## NiAs-type NiTe
r2SCAN meta-GGA results
mean Fermi speed: 5.121 10⁵ m/s

## Pt [Fm-3m], +2.4% shear strain between [110] and [001]
r2SCAN meta-GGA results
calculated band-gap energy: 0.00 eV
observed: unstrained Pt (Fm-3m): band gap = 0 eV (a metal, no gap)

## rock-salt SrTe [Fm$\bar{3}$m, no. 225]
DFT (PBE) results
V/N: 38.2 Å³/atom

## Ga$_2$TeSe [P$\bar{6}$m2, no. 187], uniaxial strain ∥ [1$\bar{1}$00]: -1%
r2SCAN+rVV10 results
calculated band-gap energy: 0.56 eV
observed: GaTe0.5Se0.5 (alloy, monoclinic, C2/m): band gap = 1.8 eV (nanostructure, photoluminescence)

## wurtzite CdSe [P63mc], at 1 GPa
PET-MAD-S 1.6+D3(BJ) (machine-learned potential) results
mean phonon thermal conductivity κ$_{ph}$ at a temperature of 300 K: 5.702 W/(m K)
κ$_{ph}$(300 K) perpendicular to the c axis: 5.448 W/(m K)
κ$_L$,c(300 K): 6.209 W/(m K)
mean phonon thermal conductivity κ$_{ph}$ at 300 K, excluding phonon-isotope scattering: 5.839 W/(m K)
observed: CdSe (hexagonal, P63mc) at ambient pressure: thermal conductivity = 6.9 W/(m K) (single crystal, along c); CdSe (hexagonal, point group 6mm, P63mc) at ambient pressure: thermal conductivity = 6.2 W/(m K) (single crystal, in the basal plane, 293 K); CdSe (wurtzite, P63mc) at ambient pressure: thermal conductivity = 0.09 W/(cm K), or 9 W/(m K) (300 K)

## hcp Li, uniaxial strain ∥ [0001]: -1.5%
PET-MAD-S 1.6 (machine-learned potential) results
V/N: 20.9 Å³/atom
observed: unstrained Li (P63/mmc): volume = 21.34 Å³/atom (78 K, diffraction)

## LaHg2I3 [Cmcm]
r2SCAN+rVV10 results
m$_h$* along the heaviest direction: 3.82 m_e
energy separation between the highest and second-highest valence bands at the VBM k-point: 2.10 eV
smallest splitting between the lowest and next conduction bands near the conduction band minimum: 0.04 eV
smallest separation ΔE$_{min}$ to the next band for near-edge hole states: 2.01 eV
energy separation between the CBM and the opposite-spin conduction band edge: 0.00 eV
splitting between the spin-up and spin-down valence band maxima: 0.00 eV

## LaZnPO [R-3m]
r2SCAN meta-GGA results
heat of formation: -2.09 eV per atom

## WC-type ReC
DFT (PBE) results
current spin polarisation (positive for majority spin): 0.0 %

## α-BiB$_3$O$_6$ [C2, no. 5]
r2SCAN meta-GGA results
mass density: 4.93 g/cm^3
energy relative to competing phases: 12 meV/atom
atomisation energy per atom: 6.09 eV per atom
observed: density = 4.9 g/cm³

## CoRu$_2$Be$_3$ [P6$_3$/mmc, no. 194]
r2SCAN meta-GGA results
rigidity modulus: 139 GPa
Young's modulus E: 348 GPa

## LiAsSeS [Cc, no. 9]
perturbation theory (r2SCAN) results
ε$_∞$ (AMSET input): 12.8

## Mg2Ni3Si-type Gd$_2$Rh$_3$Ga
r2SCAN meta-GGA results
mass density: 10.71 g/cm^3
energy relative to competing phases: -56 meV/atom
atomisation energy per atom: 5.41 eV per atom
density of states at the Fermi energy: 0.43 per eV per atom

## zinc-blende ZnTe, +1% equibiaxial strain in (110)
DFT (PBEsol) results
remark: doubtful
ε(0): 11.7
observed: unstrained ZnTe (sphalerite, F-43m): static permittivity = 9.67

## Al3AsO6 [P-3]
r2SCAN+rVV10 results
mass density: 4.03 g/cm^3
energy relative to competing phases: 9 meV/atom
atomisation energy per atom: 5.98 eV per atom

## CsHSO4 [P21/c]
DFT (PBEsol) results
average nearest-neighbor distance around S (CN = 4): 1.495 Å

## Li4SrP2 [R-3m], temperature: 600, bands: hse06, doping: 20
Boltzmann transport at a constant relaxation time (r2SCAN's bands fitted to HSE06's, with spin-orbit coupling) results
Seebeck coefficient at 600 K and an electron concentration of 10²⁰ cm⁻³ in the constant relaxation time approximation: -225 uV/K
electron m*$_{cond}$ at n = 10²⁰ cm⁻³ and 600 K: 0.47 m_e
N$_v$*K* for electrons (n = 10²⁰ cm⁻³, T = 600 K): 4.5
n-type PF_max (600 K, τ = 10 fs): 36.4 μW/(cm K²)
best-axis power factor S²σ at optimal electron doping at 600 K for a relaxation time of 10 fs: 49.9 μW/(cm K²)
n-type power factor anisotropy at 600 K (best-axis peak over worst-axis value at the same doping): 1.7

## TaMo$_2$ [I4/mmm, no. 139]
PET-OMAD-S (machine-learned potential) results
elastic stiffness coefficient c$_{44}$: 72.00 GPa
isotropic Poisson ratio (VRH): 0.341
speed of sound (longitudinal, polycrystalline): 5.183 km/s
S-wave velocity of the polycrystalline material: 2.548 km/s
Debye temperature Θ$_D$ from the average sound velocity: 338.0 K

## CuInSe$_2$ (11$\bar{2}$0) [R3m, no. 160], 6.1 Å thick
r2SCAN meta-GGA results
CBM depth below vacuum: 4.52 eV
observed: CuInSe2 (chalcopyrite, I-42d): surface electron affinity = 4.48 eV

## Ge$_3$Si [P3m1, no. 156]
r2SCAN meta-GGA results
unit-cell parameter a: 3.948 Å
unit-cell parameter c: 6.522 Å
mass density: 4.638 g/cm^3
average nearest-neighbor distance: 2.418 Å
shortest Ge–neighbor distance in the first coordination shell: 2.412 Å
longest Ge bond length in the first coordination shell: 2.467 Å

## rhombohedral YOF [R-3m], at 2.5 GPa
DFT (PBEsol) results
unit-cell parameter a: 3.742 Å
unit-cell parameter c: 18.62 Å
mass density: 5.467 g/cm^3
average nearest-neighbor distance: 2.282 Å
shortest O–neighbor distance in the first coordination shell: 2.230 Å
longest O bond length in the first coordination shell: 2.239 Å
observed: YOF (rhombohedral, R-3m) at ambient pressure: a = 3.826, c = 18.97 Å (hexagonal axes), density = 5.23 g/cm³ (powder, X-ray density, X-ray diffraction)

## PbSe [Cmcm], sheet, 2 layers
rev-vdW-DF2 results
cleaving energy: 0.45 J/m^2

## LiPdPtBe [F$\bar{4}$3m, no. 216]
r2SCAN meta-GGA results
minimum over directions of the r2SCAN phonon-limited resistivity ρ at 300 K: 3.85 μΩ·cm
resistivity anisotropy ρ$_{max}$/ρ$_{min}$ (r2SCAN): 1
Ziman resistivity ρ$_e$-ph at T = 77 K (r²SCAN): 0.52 μΩ·cm
r2SCAN phonon-limited TCR at 300 K: 0.40 % per K
electron transport lifetime τ$_{tr}$ at 300 K (Drude model, r2SCAN): 26.0 fs
ħω_p (r²SCAN): 6.99 eV

## Ti$_2$NbGa [Cmcm, no. 63]
r2SCAN meta-GGA results
heat of formation: -0.36 eV per atom